## C₉H₈N₄ (space group P2₁)
HSE06 results
theoretical least direct gap: 2.99 eV
theoretical band gap with spin-orbit coupling: 2.86 eV

## RbCoAsF6 (space group P1)
r2SCAN+U results
theoretical band gap: 3.81 eV

## Y₂Ru₃Sn₅ (space group Ibam)
r²SCAN results
field gradient Vzz (Y): 4.88 ×10²¹ V/m²
field gradient's asymmetry (Y): 0.33

## CoGa(BO3)2 (space group R-3)
r2SCAN+U results
volume: 8.2 Å³ per atom

## SrBiCuS3 (space group P21/m)
r²SCAN results
distance to the next valence band: 0.13 eV

## Ti₄BiSb (space group I4mm)
r²SCAN results
quadrupole coupling size (Sb): 43.3 MHz
highest NQR line (Sb): 13.0 MHz

## Rb₂SeCl₆ (space group Fm3̄m), calculated at 300 K
r2SCAN+rVV10 results
frequency below which heat is carried in 100 nm grains (50%): 47 cm-1
frequency below which heat is carried in 100 nm grains (90%): 282 cm-1

## SrMg2N2 (space group P-3m1)
r²SCAN results
volume: 14.3 Å³ per atom

## MgZn4O5 (space group Immm), +1% biaxial strain in the (001) plane
PBEsol results
theoretical smallest direct gap: 1.193 eV
experimental value: Zn0.8Mg0.2O (alloy, Fm-3m): smallest direct gap 4.73 eV (film, abstract says band gap)

## Rb2LiLuCl6 (space group Fm-3m), S substituting for Cl, 1 in 24
r²SCAN results
lattice constant a: 10.26 Å
mean distance from the doped site to its 2 nearest neighbours: 2.564 Å
change in volume per atom: 0.286 %

## MgBe2P2 (space group P-3m1)
r²SCAN results
bulk modulus: 94 GPa

## Mn₂PtAuSb₂ (space group R3m)
r²SCAN results
nearest neighbours (Mn–Pt): 2.66 Å
nearest neighbours (Pt–Sb): 2.69 Å
nearest neighbours (Mn–Au): 2.75 Å

## InGa₄P₂As₃ (space group Imm2), -3% axial strain in the [010] direction
PBEsol results
hole mass (harmonic mean over directions): 0.289 m_e
energy relative to the unstrained cell: 7.715 meV/atom
uniaxial stress, positive in tension: -3.625 GPa

## Sn₃P₂Se₆ (space group P3̄)
r2SCAN+rVV10 results
electrons per atom (filled shells, Sn 5s): 1.9
band centre from the Fermi level (filled shells, Sn 5s): -6.74 eV
electrons per atom (filled shells, Sn 5p): 1.7
electrons per atom (filled shells, P 3p): 3.0
electrons per atom (filled shells, Se 4p): 4.4
band centre from the Fermi level (filled shells, Se 4p): -4.03 eV

## CuHg₂AlSe₄ (space group I4̄2m)
PBEsol results
lowest optical phonon at the zone centre (negative if imaginary): 34.60 cm⁻¹

## YAu₂Zn₃ (space group P6/mmm), (112̄0)-oriented surface
r²SCAN results
surface energy: 1.19 J/m²

## CaMg₂Sb₂(0001)/CuGaSe₂(110) interface
r2SCAN+rVV10 results
work of separation: 0.700 J/m²
shortest distance across: 2.51 Å
interface dipole: -1.29 eV

## RbVS₃ (space group Cmc2₁)
r2SCAN+rVV10 results
electrons per atom (filled shells, Rb 4p): 6.0
band centre from the valence band top (filled shells, Rb 4p): -10.11 eV
electrons per atom (filled shells, V 3d): 3.7
band centre from the valence band top (filled shells, V 3d): -2.82 eV
electrons per atom (filled shells, S 3p): 4.6
band centre from the valence band top (filled shells, S 3p): -2.33 eV

## F-43m ZnS(110) on P31c Si3N4(10-10)
r2SCAN+rVV10 results
work of separation: 1.54 J/m²
shortest distance across: 2.00 Å
interface dipole: 0.684 eV

## monoclinic gallia, (Ca_Ga–N_O) defect complex
PBE0 results
metastable transition level above valence band (0/-1): 2.58 eV

## Sr2SnO4 (space group P42/ncm), O 1s core level, reference: IrO2, in space group 136
r²SCAN results
binding energy from the valence band top: 527.76 eV
binding energy shift: -2.24 eV
initial state part of the shift: -3.89 eV
screening part of the shift: 1.66 eV

## W₆Ni₇ (space group R3̄m)
PET-OMat-S (machine-learned potential) results
remark: without LO-TO splitting
highest zone-center phonon frequency: 385 cm⁻¹

## elemental bromine (space group P2₁/c)
rVV10 results
density: 4.230 g/cm³
mean distance to the nearest neighbour: 2.450 Å
lattice constant a: 4.122 Å
lattice constant b: 4.152 Å
lattice constant c: 8.220 Å
β of the conventional cell: 116.9 °
experimental value: Br2 (solid, Cmce): density 3.949 g/cm³ (249.65 K, X-ray)

## Cu₃Sn₄O₁₂ (space group Im3̄)
r²SCAN results
field gradient Vzz (Cu): -11.8 ×10²¹ V/m²
field gradient's asymmetry (Cu): 0.04
quadrupole coupling size (Cu): 62.5 MHz
highest NQR line (Cu): 31.3 MHz
field gradient Vzz (Sn): 2.56 ×10²¹ V/m²
field gradient's asymmetry (Sn): 0.00

## HfCuAl2 (space group P4/mmm), neutral Cu vacancy, 32-atom cell
r²SCAN results
mean outward shift of the defect site's first shell of neighbours: 0.013 Å
largest shift of a host atom: 0.040 Å

## In₂HfCl₂Br₄ (space group C2/m), (0 0 1)-oriented surface, slab thickness = 6.0 Å
HISS+SOC results
surface ionization energy: 7.30 eV

## Sr₂As (space group Fm3̄m)
r2SCAN+rVV10 results
volume: 33.7 Å³ per atom

## Hg₃STe₂ (space group Imm2)
BEEF-vdW results
lowest optical phonon at the zone centre (negative if imaginary): 12.99 cm⁻¹

## NbGa₂Al (space group I4/mmm)
r²SCAN results
formation energy: -0.37 eV per atom

## CaLaCrWO6 (space group Pc)
r2SCAN+U results
elastic constant (C11): 268 GPa
elastic constant (C12): 185 GPa
elastic constant (C13): 115 GPa
elastic constant (C22): 259 GPa
elastic constant (C23): 108 GPa
elastic constant (C33): 348 GPa

## calcium monoselenide (space group P6₃/mmc)
r2SCAN+rVV10 results
electron mass (in the ab plane): 0.42 m_e
electron mass (along c): 0.76 m_e

## Na3HTe (space group Pm-3m), temperature: 300
r²SCAN results
lattice thermal conductivity in its best direction at 300 K by the Boltzmann equation in r2SCAN: 1.60 W/(m K)
mean lattice thermal conductivity with one isotope of each element at 300 K by the Boltzmann equation in r2SCAN: 1.61 W/(m K)
share of the heat-carrying phonons' scattering that is by four-phonon collisions at 300 K by the Boltzmann equation in r2SCAN: 18.0 %
free path beyond which half of the heat is carried at 300 K by the Boltzmann equation in r2SCAN: 6.5 nm
lattice thermal conductivity along a at 300 K by the Boltzmann equation in r2SCAN: 1.60 W/(m K)
lattice thermal conductivity along b at 300 K by the Boltzmann equation in r2SCAN: 1.60 W/(m K)